{"compound": "film of Li(100) on PdSi(011), coincidence cell 2", "method": "r²SCAN+rVV10", "work of separation [J/m²]": 2.16, "shortest distance across [Å]": 2.42, "contact potential [eV]": -1.75}
{"compound": "CaO2", "space_group": "Immm", "system": "-0.75% biaxial strain parallel to (100)", "method": "SCAN", "energy relative to the unstrained cell [meV/atom]": 1.141, "mean in-plane stress, positive in tension [GPa]": -1.399}
{"compound": "rock-salt ZrN", "space_group": "Fm-3m", "expt.": "volume 11.99 Å³/atom (diffraction)", "method": "PET-OMat-S (machine-learned potential)", "volume [Å³ per atom]": 12.1}
{"compound": "orthorhombic LaS2", "system": "T/K = 300", "method": "DFT (r2SCAN)", "lattice thermal conductivity [W/(m K)]": 2.9, "isotopically pure lattice thermal conductivity [W/(m K)]": 2.9, "lattice thermal conductivity in 100 nm grains [W/(m K)]": 2.1, "lattice thermal diffusivity [mm²/s]": 1.7, "isochoric heat capacity [MJ/(m³ K)]": 1.64, "heat capacity weighted anharmonic linewidth percent of frequency": 1.7}
{"compound": "GaAl2N3", "space_group": "Cm", "system": "Mg_Al, 2a site (0.39, 0, 0.28), most favorable growth conditions for the defect", "method": "r²SCAN with HSE06 band edges", "remark": "further charges may be stable", "formation energy with Fermi level at valence band top (charge 0) [eV]": 2.03, "formation energy with Fermi level at valence band top (charge -1) [eV]": 2.88}
{"compound": "anti-K2NiF4-type Ba4Bi2O", "method": "r²SCAN+rVV10", "quadrupole coupling size (O) [MHz]": 3.07, "highest NQR line (O) [MHz]": 0.922}
{"compound": "orthorhombic BaNi2P4", "system": "holes", "method": "HSE06+SOC", "Seebeck coefficient at 300 K (doping 1e+18 per cm³) [μV/K]": 7, "Seebeck coefficient at 300 K (doping 1e+19 per cm³) [μV/K]": 7, "Seebeck coefficient at 300 K (doping 1e+20 per cm³) [μV/K]": 7, "Seebeck coefficient at 300 K (doping 1e+21 per cm³) [μV/K]": 6}
{"compound": "TiPt2Ni", "space_group": "P4/mmm", "method": "SevenNet-l3i5 (machine-learned potential)", "remark": "without LO-TO splitting", "highest zone-center phonon frequency [cm⁻¹]": 224}
{"compound": "ScHf2Co", "space_group": "Cmcm", "method": "DFT (r2SCAN)", "resistivity times mean free path along worst axis [×10⁻¹⁶ Ω m²]": 24.0, "spin polarisation of current [%]": 17}
{"compound": "Ti3SiC2", "space_group": "P63/mmc", "system": "pH: 7", "method": "a Pourbaix diagram (r²SCAN, with tabulated energies of ions and oxides)", "driving force to decompose in water at pH 7 and 1.23 V [eV per atom]": 6.65, "share of its atoms other than O and H that dissolve or leave as gas at pH 7 and 1.23 V [%]": 50, "volume of the solids with oxygen that it turns into at pH 7 and 1.23 V, over its own": 1.3}
{"compound": "LiBe3Al2", "space_group": "P63/mmc", "method": "DFT (PBEsol)", "formation energy [eV per atom]": 0.09}
{"compound": "A-type Pm2O3", "method": "DFT (r2SCAN)", "electrons per atom (filled shells, Pm 5d)": 1.3, "band centre from the valence band top (filled shells, Pm 5d) [eV]": -2.11, "electrons per atom (filled shells, O 2p)": 4.9, "band centre from the valence band top (filled shells, O 2p) [eV]": -1.45}
{"compound": "Ni3CuAl2", "space_group": "Cmmm", "system": "(100) surface, 6.9 Å thick layer", "method": "MS-B86bl", "density of states within about 0.2 eV of the Fermi level [states/eV per atom]": 0.676}
{"compound": "Tl4AtBr3", "space_group": "Cmmm", "method": "r²SCAN+SOC", "r2SCAN gap with the coupling [eV]": 1.52}
{"compound": "La2ScP3", "space_group": "P-3m1", "method": "DFT (r2SCAN)", "computed band gap [eV]": 0.00}
{"compound": "IrRuO3", "space_group": "Pm-3m", "method": "BEEF-vdW", "remark": "doubtful", "computed band gap [eV]": 0.00}
{"compound": "KPuGeO5", "space_group": "C2/c", "method": "DFT (r2SCAN)", "electron mass (along c) [m_e]": 6.4}
{"compound": "Y2Ag3BiS6", "space_group": "C2/m", "system": "(100) surface, YAgS2 termination above YAgS2 and, on the other side, AgBiS2 termination above YAgS2", "method": "DFT (r2SCAN)", "mean surface energy [J/m²]": 0.37, "filled surface states above valence top [eV]": 0.40, "mean tensile surface stress averaged over directions [N/m]": 0.2}
{"compound": "CdZn4S2Te3", "space_group": "R3m", "method": "hybrid DFT (HSE06)", "lattice constant a [Å]": 4.216, "lattice constant c [Å]": 51.49, "density [g/cm³]": 5.160, "mean distance to the nearest neighbour [Å]": 2.492, "shortest distance between two atoms [Å]": 2.338}
{"compound": "R-3c TeO3(01-12) on R-3c Ga2O3(10-11), fit 4", "method": "r²SCAN+rVV10 with HSE06 band edges", "valence offset (film less substrate) [eV]": 0.200, "conduction offset (film less substrate) [eV]": -1.29}
{"compound": "K2CuF8", "space_group": "C2/m", "method": "DFT (r2SCAN)", "formation energy [eV per atom]": -1.77}
{"compound": "Ba3Ti4O9", "space_group": "C2", "system": "(100) surface, BaO termination above O, from the bulk band edges", "method": "r²SCAN+U", "remark": "The ionisation energy lies outside the usual range, so it may be wrong", "surface electron affinity [eV]": 0.57}
{"compound": "Ag2InBS4", "space_group": "I-4", "system": "H_i, defect formation energy minimized over growth conditions", "method": "r²SCAN with HSE06 band edges", "formation energy with Fermi level at valence band top (charge +1) [eV]": 0.38, "formation energy with Fermi level at valence band top (charge -1) [eV]": 3.10}
{"compound": "Ni2Zn5", "space_group": "P4/mbm", "method": "DFT (r2SCAN)", "volume [Å³ per atom]": 13.1}